Simulation summary

formula & space group & case & theory & remark & result & observed \\
\hline
WNi3 & Pmmn, No. 59 & - & DFT-r2SCAN & - & real part of the dielectric function at 633 nm 11; imaginary part of the dielectric constant at a wavelength of 633 nm 39 & - \\
La6EuOsBr12 & P-1 & - & r2SCAN+rVV10 & - & atomic volume 37 Å^3/atom & - \\
Nb4W5Co & P4/mmm, No. 123 & - & PET-OMat-S (machine-learned potential) & - & Hill shear modulus 63.08 GPa; E_Hill 173.5 GPa; elastic stiffness c11 332.3 GPa; elastic stiffness c12 198.8 GPa; elastic stiffness c13 172.4 GPa; elastic stiffness c33 338.2 GPa & - \\
CaC2-type yttrium dicarbide & - & dilute Ga dopant & DFT-r2SCAN & it replaces C; with a chemical potential of 0.0 eV for the replaced atom & enthalpy of dissolution of the solute from its elemental form 2.29 eV & - \\
amorphous Si oxynitride with 87% N & - & - & r2SCAN+rVV10 & a learned potential made the glass; this method failed its lab check; its conductivities tend to be low & k_AF (T = 100 K) 0.490 W m-1 K-1; k_AF (T = 150 K) 0.811 W m-1 K-1; k_AF (T = 200 K) 1.07 W m-1 K-1; k_AF (T = 250 K) 1.26 W m-1 K-1; k_AF (T = 400 K) 1.60 W m-1 K-1; k_AF (T = 500 K) 1.73 W m-1 K-1 & - \\
Cu2ZnIn2S5 & Cm & - & r2SCAN+rVV10 & - & ρ_calc 4.69 g/cm3; ΔE vs. competing phases 12 meV atom⁻¹; atomization energy per atom 3.75 eV per atom & - \\
KU2Se6 & Immm, No. 71 & - & r2SCAN+rVV10 & - & Fermi-level density of states 0.12 per eV per atom & - \\
Co2Al5 & P63/mmc, No. 194 & - & DFT-r2SCAN & - & mean coefficient of linear thermal expansion at 100 K 4.1 ppm/°C; mean coefficient of linear thermal expansion at 200 K 8.1 ppm/°C; mean coefficient of linear thermal expansion at 300 K 9.5 ppm/°C; mean coefficient of linear thermal expansion at 400 K 10.1 ppm/°C; mean coefficient of linear thermal expansion at 500 K 10.4 ppm/°C; mean coefficient of linear thermal expansion at 700 K 10.7 ppm/°C & - \\
YZrCu & C2/m, No. 12 & - & DFT-r2SCAN & - & formation enthalpy -0.1 eV per atom & - \\
B2 ScRu & - & - & DFT-r2SCAN & - & formation enthalpy -0.6 eV per atom & formation enthalpy = -89 kJ/mol, or -0.4612 eV/atom (powder, direct synthesis calorimetry) \\
Bi3S3Se2 & I4/mmm, No. 139 & - & rev-vdW-DF2 & - & DOS within ~0.4 eV of E_F 0.483 states/eV per atom & - \\
PdNiO2 & R-3m & - & WC & - & lowest Γ-point phonon frequency excluding acoustic modes (imaginary reported as negative) 141.8 cm-1 & - \\
C4H12AgNS5 & Cc, No. 9 & - & DFT-r2SCAN & signs depend on the cell's orientation & second-harmonic generation coefficient d33 9.94 pm/V; second-harmonic generation coefficient d13 -8.05 pm/V; second-harmonic generation coefficient d11 -3.88 pm/V; second-harmonic generation coefficient d31 3.79 pm/V; second-harmonic generation coefficient d12 -2.21 pm/V; second-harmonic generation coefficient d32 -1.66 pm/V & - \\
Na3MoO3N & Pmn21, No. 31 & - & DFT-r2SCAN & - & d_NN(Mo–N) 1.73 angstrom; d_NN(Mo–O) 1.83 angstrom; d_NN(Na–O) 2.28 angstrom & - \\
rhombohedral LiCoO2(10-14)/cubic Si(111) junction, lattice match 4 & - & - & r2SCAN+rVV10 with HSE06 band edges & - & VBM of the film relative to the substrate -2.05 eV; CBM of the film relative to the substrate 1.09 eV & - \\
P43212 Cu2S(100) on Pnma MoO3(100) & - & - & r2SCAN+rVV10 with HSE06 band edges & - & VBM of the film relative to the substrate 2.40 eV; CBM of the film relative to the substrate 0.52 eV & - \\
TiNiPt6 & P4/mmm, No. 123 & - & DFT-r2SCAN & - & incompressibility 244 GPa & - \\
Ag2CdZn3Ga2S8 & P1, No. 1 & Vac(Ga), Wyckoff site 1a, (x, y, z) = (0.49, 0.34, 1.0), atomic chemical potentials minimizing the defect formation energy & r2SCAN with HSE06 band edges & - & E_f(q = -3, E_F = E_VBM) 7.27 eV & - \\
La4MnCl5 & C2/m & - & r2SCAN+rVV10 & - & calculated VBM–CBM gap 0.0 eV & - \\
Pt10CoNi & P2/m, No. 10 & - & r2SCAN+rVV10 & not the ground state; doubtful: it includes the strain energy of another functional's geometry & formation enthalpy 0.0 eV per atom & - \\
Mn2CoGe & F-43m, No. 216 & - & DFT-PBEsol & doubtful & lowest Γ-point phonon frequency excluding acoustic modes (imaginary reported as negative) 219.2 cm-1 & - \\
AgAl5Po8 & C2, No. 5 & - & r2SCAN+rVV10 & - & convex hull distance ΔE_hull 13 meV atom⁻¹; atomization energy per atom 3.19 eV per atom; ρ_calc 6.70 g/cm3; formation enthalpy with spin-orbit coupling -0.125 eV per atom & - \\
Sc2Co3Ru & P63/mmc, No. 194 & - & DFT-r2SCAN & - & average Bader volume per Sc atom 10.6 Å^3; average Bader volume per Co atom 14.8 Å^3; average Bader volume per Ru atom 20.3 Å^3 & - \\
hatchite (TlAgPbAs2S5) & - & (111) surface plane & DFT-r2SCAN & - & r2SCAN-calculated energy of nondissociative adsorption of N2 -0.07 eV & - \\
Pb2CdI6 & P-31m, No. 162 & - & DFT-HSE06 & - & calculated lowest direct bandgap 3.221 eV & - \\
V5CoIr4 & P4/mmm, No. 123 & - & DFT-r2SCAN & - & R(450 nm) 62 %; R(550 nm) 59 %; R(633 nm) 58 %; R(650 nm) 58 % & - \\
monoclinic ZnWO4(010) with a rhombohedral Bi(01-12) overlayer & - & - & r2SCAN+rVV10 with HSE06 band edges & this method failed a lab check: a barrier's change between two metals on one substrate & n-type barrier height 0.49 eV; p-type barrier height 3.86 eV & - \\
Mg4PtAg3 & P4/mmm, No. 123 & - & DFT-r2SCAN & - & R(450 nm) 74 %; R(550 nm) 76 %; R(633 nm) 78 %; R(650 nm) 78 % & - \\
Ag4Cu3F10 & I4/mmm, No. 139 & (103) surface plane, F termination above Ag & DFT-r2SCAN & - & WF 6.0 eV & - \\
InGaAlP3 & Cmc21, No. 36 & (110) surface plane, slab thickness = 7.7 Å & HISS & doubtful: it includes the strain energy of another functional's geometry & surface formation energy 0.8 J m⁻² & - \\
Ta3WC2 & P-3m1 & - & DFT-r2SCAN & - & atomic volume 13 Å^3/atom & - \\
Zr(AsO4)F & C2/m, No. 12 & hole transport & HSE06 + SOC & The holes are so heavy that they may hop rather than move in bands, which the calculation assumes & Seebeck coefficient at 900 K and a carrier concentration of 1e+18 cm⁻³ 869 uV/K; Seebeck coefficient at 900 K and a carrier concentration of 1e+19 cm⁻³ 671 uV/K; Seebeck coefficient at 900 K and a carrier concentration of 1e+20 cm⁻³ 472 uV/K; Seebeck coefficient at 900 K and a carrier concentration of 1e+21 cm⁻³ 274 uV/K & - \\